First-principles data

According to N12-SX, CuPS$_{3}$ (space group P4$_{2}$/mnm, #136) (under 3 GPa pressure) has a calculated smallest direct gap of 2.418 eV. In experiments on CuPS3 (P42/mnm) at ambient pressure, the band gap is 2.2 eV (298 K, UV-vis diffuse reflectance).

According to HISS, HfSe$_{3}$ (space group P2$_{1}$/m, #11) (+1.5% [010] uniaxial strain, lateral dimensions fixed) has a calculated smallest direct gap of 1.811 eV.

According to LDA, beta-PbO (uniaxially strained by +2% along [010]) has a calculated smallest direct gap of 2.246 eV. Measurements on unstrained PbO (P4/nmm) find a smallest direct gap of 2.84 eV (300 K, optical absorption).

According to GLLB-SC, MgGa$_{2}$GeN$_{4}$ (space group I$\bar{4}$2m, #121) (uniaxially strained by -1% along [001]) has a calculated smallest direct gap of 3.671 eV.

According to LDA, InGa$_{6}$P$_{7}$ (space group R3m, #160) (+2% biaxial strain in (0001), no Poisson relaxation) has a calculated smallest direct gap of 0.902 eV.

According to B3LYP, Si$_{3}$GeSn$_{2}$ (space group I$\bar{4}$m2, #119) (+2% (001) biaxial strain) has a calculated smallest direct gap of 0.876 eV.

At the GW (G0W0@HSE06) level, PtSeO4 (space group Cmcm) (at 5 GPa) shows a calculated smallest direct gap of 2.077 eV.

According to LDA+U+SOC, NaScTe2 (space group R-3m) (on the lattice of NaLuTe2) has a calculated smallest direct gap of 0.876 eV.

At the HSE06 level, ordered Sc$_{0.75}$Al$_{0.25}$N (space group Pm$\bar{3}$m, #221) shows a calculated smallest direct gap of 1.451 eV.

At the sX-LDA level, C$_{2}$H$_{6}$Cd (space group P2$_{1}$/c, #14) ([010]–[100] shear strain: +2.25%) shows a calculated smallest direct gap of 4.305 eV.

According to r2SCAN0, In2AlAs2Sb (space group I-4m2) (at 4.5 GPa) has a calculated smallest direct gap of 2.007 eV.

At the PBEsol level, Bi2WO6 (space group Aea2) shows a calculated smallest direct gap of 1.964 eV.

According to PBEsol+D3(BJ), InGa$_{3}$Te$_{2}$Se$_{2}$ (space group R3m, #160) (+0.5% (0001) biaxial strain) (remark: doubtful: the gap is so narrow that the bands may be crossed or inverted) has a calculated smallest direct gap of 0.073 eV.

At the HSE06 level, Na$_{2}$SrPbCl$_{6}$ (space group R3, #146) ([11$\bar{2}$0]–[1$\bar{1}$00] shear strain: +2.25%) shows a calculated smallest direct gap of 5.376 eV.

According to SCAN0, ordered Ga$_{0.75}$Al$_{0.25}$P (space group Pmm2, #25) has a calculated smallest direct gap of 3.119 eV.

At the HSE06 level, ordered Mg$_{0.5}$Zn$_{0.5}$O (space group R3m, #160) (-1% (0001) biaxial strain) shows a calculated smallest direct gap of 3.197 eV. When Mg0.5Zn0.5O (alloy, P63mc) is measured, the band gap is 4.5 eV (film).

At the DD-r2SCANH level, Xe (space group P6$_{3}$/mmc, #194) (under 6 GPa pressure) shows a calculated smallest direct gap of 9.381 eV. In the lab, Xe (solid, Fm-3m) at ambient pressure shows a band gap of 9.28 eV (exciton absorption spectrum).

At the HSE06 level, PdIn$_{2}$Br$_{4}$Cl$_{2}$ (space group I4/mmm, #139) (uniaxially strained by -1.5% along [001]) shows a calculated smallest direct gap of 1.012 eV.

According to PBEsol+D3(BJ), C$_{7}$H$_{5}$NS$_{5}$ (space group P$\bar{1}$, #2) has a calculated smallest direct gap of 1.184 eV.

According to HSE06, PbZn4S4Te (space group R3m) (remark: doubtful) has a calculated smallest direct gap of 0.937 eV.

At the B1WC level, IrSiSe (space group P2$_{1}$/c, #14) (at the lattice parameters of IrSiTe) shows a calculated smallest direct gap of 1.748 eV.

According to HSE06+D3, C$_{12}$H$_{10}$Cl$_{2}$ZnN$_{2}$O$_{4}$ (space group P$\bar{1}$, #2) (uniaxially strained by +3% along [100]) has a calculated smallest direct gap of 4.005 eV, an energy relative to the unstrained cell of 0.570 meV/atom and a uniaxial stress, positive in tension of 0.747 GPa.

At the LDA level, BeMgSnSiP$_{4}$ (space group I$\bar{4}$, #82) shows a calculated smallest direct gap of 1.345 eV.

According to DD-r2SCANH, AlAu$_{3}$O$_{6}$ (space group C2/m, #12) has a calculated smallest direct gap of 2.666 eV.

At the HSE06 level, AgZnNbO$_{4}$ (space group I$\bar{4}$, #82) (-0.75% (001) biaxial strain) shows a calculated smallest direct gap of 4.370 eV, an energy relative to the unstrained cell of 0.310 meV/atom and a mean in-plane stress, positive in tension of -0.273 GPa.

At the HSE06 level, Lu2SSe2 (space group Immm) (+1% uniaxial strain along [001]) shows a calculated smallest direct gap of 2.300 eV.

At the HSE06 level, ordered Na$_{0.5}$K$_{0.5}$H (space group R3m, #160) shows a calculated smallest direct gap of 4.350 eV.

According to r2SCAN, CaSnC$_{4}$N$_{4}$S$_{4}$ (space group C2, #5) (at the lattice parameters of CaPbC$_{4}$N$_{4}$S$_{4}$) has a calculated smallest direct gap of 3.085 eV.

At the r2SCAN level, AlPS$_{2}$TeSe (space group P1, #1) shows a calculated smallest direct gap of 1.737 eV.

At the HSEsol level, Li$_{2}$Te (space group P6$_{3}$/mmc, #194) shows a calculated smallest direct gap of 3.174 eV.

At the HSE06 level, Cu4ZrS4 (space group I-42m) (+1.6% biaxial strain in the (110) plane) shows a calculated smallest direct gap of 2.912 eV.

At the HSE06 level, Cd$_{2}$GeSiN$_{4}$ (space group I$\bar{4}$2m, #121) (+3% biaxial strain in (001), no Poisson relaxation) shows a calculated smallest direct gap of 1.512 eV.